Computed values

Sr3Si2P4 (C2/c) by HSE06 + spin-orbit coupling => undoped Seebeck coefficient (900 K) -582 μV/K
Li2Pt (P6/mmm) by r²SCAN => formation energy -0.56 eV per atom
YScTeO6 (P-31c), absolute temperature 300 K by r²SCAN => cubic forces at classical thermal displacements percent of harmonic 13, four phonon percent of heat carrying phonons scattering 3, tunnelling percent of conductivity 4
TiPd5 (Cmmm) by r²SCAN => elastic constant (C44) 96.5 GPa, elastic constant (C55) 99.0 GPa, elastic constant (C66) 101 GPa
TiRu4Ga5 (Cmmm), (100) surface, slab: large by RPBE => adsorption energy of H by RPBE -0.12 eV, adsorption energy of CO by RPBE -0.18 eV, adsorption energy of H less that of CO by RPBE 0.07 eV
C3H3AgN2O3S (P2_1/c) by r2SCAN+rVV10 => volume 10.6 Å³ per atom [measured: volume = 11.23 Å³/atom (298 K, diffraction)]
SrO2 (Cmcm), -3% uniaxial strain parallel to [100] by LDA => volume 16.3 Å³ per atom [measured: unstrained SrO2 (I4/mmm): volume = 13.76 Å³/atom (diffraction)]
Zr3NiRhCuAl3 (P-6) by r²SCAN => electrons per atom (filled shells, Cu 3d) 9.6, band centre from the Fermi level (filled shells, Cu 3d) -3.57 eV, electrons per atom (filled shells, Al 3p) 2.4, band centre from the Fermi level (filled shells, Al 3p) -2.91 eV
ordered NaGa0.5Al0.5S2 (I-4) by r²SCAN => energy above hull 1 meV/atom, cohesive energy 3.83 eV/atom, density 2.49 g/cm³
CdCl2-type NiO2 by r2SCAN+U+rVV10 => energy above hull 156 meV/atom, density 5.17 g/cm³
PbMnTaO5 (Pbam) by r²SCAN => largest atomic moment 3.20 μB, magnetisation 0.00 T, lead of parallel spins over the best other order -35 meV per magnetic atom
KLaS2(10-14) grown on As2Te3(001) by r2SCAN+rVV10 => work of separation 0.34 J/m², shortest distance across 2.37 Å, interface dipole -0.71 eV
K2In (P6/mmm) by r²SCAN => elastic Debye temperature 133.9 K
TmAgSe2 (P2_12_12_1) by GGA-PBEsol => density of states within about 0.4 eV of the Fermi level 1.811 states/eV per atom, spin polarisation near the Fermi level -76.40 %, largest spin moment on one atom 1.536 μB
Zr6CON (P4_2nm) by r²SCAN => unscreened plasma energy of free electrons 3.22 eV, least unscreened plasma energy over polarisations 2.55 eV, lowest plasmon 16.10 eV, sunlight absorbed by an opaque piece 49 %, daylight through a 10 nm film 33 %, width of hyperbolic range 0.00 eV
BaSeF(311) slab (Cmce) by r2SCAN+rVV10 => surface ionization energy 3.96 eV